| compound | space group | theory | result | measured |
|---|---|---|---|---|
| 3R-silver nickelate | R-3m | DFT-r2SCAN | Curie temperature 282 K; mean field temperature 340 K; Curie Weiss temperature 340 K; magnon bandwidth 280 meV | - |
| Co2In2Ga | Immm | DFT-r2SCAN | Curie temperature 230 K; mean field temperature 737 K; Curie Weiss temperature 737 K; magnon bandwidth 819 meV | - |
| La3CuO6 | Cmc21 | DFT-r2SCAN | Curie temperature 29 K; mean field temperature 42 K; Curie Weiss temperature 42 K; magnon bandwidth 21 meV; spin wave stiffness 49 meV Å²; exchange stiffness 0.25 pJ/m | - |
| Ac2TcO6 | P21/c | DFT-r2SCAN | Curie temperature 19 K; mean field temperature 30 K; Curie Weiss temperature 30 K; magnon bandwidth 28 meV; spin wave stiffness 42 meV Å²; exchange stiffness 0.12 pJ/m | - |
| Ba2ScRhO6 | Fm-3m | DFT-r2SCAN | Curie temperature 259 K; mean field temperature 336 K; Curie Weiss temperature 336 K; magnon bandwidth 126 meV | - |
| Sr2CuCl6 | P21/c | r²SCAN+U+rVV10 | Curie temperature 0.86 K; mean field temperature 1.3 K; Curie Weiss temperature 1.3 K; magnon bandwidth 1.5 meV; spin wave stiffness 2.7 meV Å²; exchange stiffness 0.00 pJ/m | - |
| NiGeTaO6 | P42nm | DFT-r2SCAN | Curie temperature 29 K; mean field temperature 38 K; Curie Weiss temperature 38 K; magnon bandwidth 37 meV; spin wave stiffness 109 meV Å²; exchange stiffness 0.47 pJ/m | - |
| ScFeP | Pnma | DFT-r2SCAN | Curie temperature 1020 K; mean field temperature 1550 K; Curie Weiss temperature 1550 K; magnon bandwidth 588 meV | - |
| Fr2LiCoF6 | C2/m | r²SCAN+U | Curie temperature 0.52 K; mean field temperature 0.73 K; Curie Weiss temperature -1.1 K; magnon bandwidth 0.13 meV | - |
| Cs2VCl6 | I4/mmm | r²SCAN+U+rVV10 | Curie temperature 1.5 K; mean field temperature 2.1 K; Curie Weiss temperature 2.1 K; magnon bandwidth 2.7 meV; spin wave stiffness 7.8 meV Å²; exchange stiffness 0.01 pJ/m | Cs2VCl6 (Fm-3m): Curie-Weiss temperature -138 K (Curie-Weiss fit to susceptibility) |
| Hf3FeZn2 | Cmmm | DFT-r2SCAN | Curie temperature 454 K; mean field temperature 660 K; Curie Weiss temperature 660 K | - |
| Ca2Mn3O8 | C2/m | r²SCAN+U | Curie temperature 13 K; mean field temperature 32 K; Curie Weiss temperature 32 K; magnon bandwidth 13 meV; spin wave stiffness 4.4 meV Å²; exchange stiffness 0.10 pJ/m | Curie-Weiss temperature -150.5 K (by magnetic susceptibility, on a polycrystal) |